Formula	Symmetry	Case	Method	Remark	Result	observed
TiMnAl$_{2}$	P4/mmm, tetragonal	Cu at the Mn position, 1 in 8	PBEsol	-	density of states within about 0.4 eV of the Fermi level 0.750 states/eV per atom; spin polarisation near the Fermi level -20.94 %; net spin moment of the cell 16.62 μB; largest spin moment on one atom 2.352 μB	-
Mg$_{4}$AuZn$_{3}$	R$\bar{3}$m, rhombohedral	-	LDA	-	density of states within about 0.4 eV of the Fermi level 0.298 states/eV per atom	-
CaMnIrGe2	I-4m2	-	r2SCAN	-	density of states within about 0.4 eV of the Fermi level 0.362 states/eV per atom; spin polarisation near the Fermi level 13.24 %; shear modulus (Hill average) 58.49 GPa; Young's modulus (Hill average) 146.4 GPa; elastic constant C11 164.7 GPa; elastic constant C12 49.35 GPa	-
A15 Ti$_{3}$Pt	-	Y at the Pt position, 25% Y	HSEsol	doubtful: the average over energy may be far from the value at the Fermi level itself, and can even change the other way	density of states within about 0.4 eV of the Fermi level 0.723 states/eV per atom	-
SrMg$_{8}$Ir$_{4}$	I4/mmm, tetragonal	neutral vacancy on the Ir sublattice, 52-atom cell	optB88-vdW	doubtful: the cell's symmetry or starting geometry may have kept it from a lower structure	density of states within about 0.4 eV of the Fermi level 0.648 states/eV per atom	-
TaVB3	Cmcm	neutral V vacancy, 50-atom cell	r2SCAN	-	density of states within about 0.4 eV of the Fermi level 0.280 states/eV per atom	-
Ca5InGa2	Fmmm	neutral Ca-on-Ga antisite, 32-atom cell	LDA	-	density of states within about 0.4 eV of the Fermi level 0.819 states/eV per atom	-
ZrTaCo$_{4}$	F$\bar{4}$3m, cubic	neutral vacancy on the Zr sublattice, 24-atom cell	HSE06	-	density of states within about 0.4 eV of the Fermi level 0.582 states/eV per atom; spin polarisation near the Fermi level 5.84 %; net spin moment of the cell 24.3 μB; largest spin moment on one atom 2.112 μB	-
IrO$_{2}$	P4$_{2}$/mnm, tetragonal	Ca at the Ir position, 1 in 8	HSE06	-	density of states within about 0.4 eV of the Fermi level 0.328 states/eV per atom	-
face-centered cubic Co	-	-	MS0	-	density of states within about 0.4 eV of the Fermi level 0.692 states/eV per atom; spin polarisation near the Fermi level -50.08 %; largest spin moment on one atom 1.780 μB	Co (cubic close-packed (fcc), nanocrystalline, Fm-3m): ordered moment 1.8 μB (film, 21.6 nm, for Co, 300 K, SQUID magnetometry)
Ba4Cu3O6Se	Im-3m	-	r²SCAN+rVV10	-	density of states within about 0.4 eV of the Fermi level 0.156 states/eV per atom	-
Sn$_{2}$Re$_{2}$Se$_{5}$Te$_{3}$	P3m1, trigonal	at 6 GPa	rev-vdW-DF2	doubtful: the average over energy may be far from the value at the Fermi level itself, and can even change the other way	density of states within about 0.4 eV of the Fermi level 0.627 states/eV per atom	-
Ru2NiCuAl4	Cm	Fe substituting for Ni, 1 in 4	r2SCAN	-	density of states within about 0.4 eV of the Fermi level 0.362 states/eV per atom	-
Sc$_{3}$Pd$_{12}$Sb	P4/mmm, tetragonal	-	vdW-DF3-opt2	-	density of states within about 0.4 eV of the Fermi level 0.553 states/eV per atom	-
AlB2-type NbB2	P6/mmm	Y substituting for Nb, 6.25% Y	PBEsol	-	density of states within about 0.4 eV of the Fermi level 0.311 states/eV per atom	-
Ga$_{6}$AlAsSb$_{6}$	R3m, rhombohedral	at 1 GPa	PBEsol	-	density of states within about 0.4 eV of the Fermi level 0.053 states/eV per atom	-
HfTiSi	Pnma, orthorhombic	-	r2SCAN	-	density of states within about 0.4 eV of the Fermi level 0.845 states/eV per atom	-
Al$_{2}$C	P$\bar{3}$m1, trigonal	-	vdW-DF3-opt2	-	density of states within about 0.4 eV of the Fermi level 0.157 states/eV per atom	-
Mo$_{6}$BGe$_{2}$	P$\bar{3}$1m, trigonal	-	PBEsol	-	density of states within about 0.4 eV of the Fermi level 0.768 states/eV per atom; elastic constant C11 223.5 GPa; elastic constant C12 110.7 GPa; elastic constant C13 140.4 GPa; elastic constant C33 268.7 GPa; elastic constant C44 15.39 GPa	-
Mn3Pt5	P2/m	-0.5% biaxial strain in the (001) plane	r2SCAN	-	density of states within about 0.4 eV of the Fermi level 0.513 states/eV per atom; largest spin moment on one atom 3.956 μB	-
TaV$_{2}$Mn$_{3}$	P4/mmm, tetragonal	neutral vacancy on the Mn sublattice (next to 6 Mn, 4 Ta and 4 V), 24-atom cell	r2SCAN	-	density of states within about 0.4 eV of the Fermi level 0.450 states/eV per atom	-
Sc$_{4}$Li$_{2}$AlGa$_{3}$	Amm2, orthorhombic	-	r2SCAN	-	density of states within about 0.4 eV of the Fermi level 0.687 states/eV per atom; energy of mixing from Sc2LiGa2 and Sc2LiAl2 in the P4/mbm structure 0.942 meV/atom	-
Zr$_{5}$TaRu$_{8}$Ga$_{2}$	P2/m, monoclinic	+1.6% biaxial strain in the (100) plane	PBEsol	-	density of states within about 0.4 eV of the Fermi level 0.305 states/eV per atom; energy relative to the unstrained cell 8.195 meV/atom; mean in-plane stress, positive in tension 5.112 GPa	-
NbSeS	R$\bar{3}$m, rhombohedral	4 + 4 superlattice	rev-vdW-DF2	-	density of states within about 0.4 eV of the Fermi level 0.532 states/eV per atom	-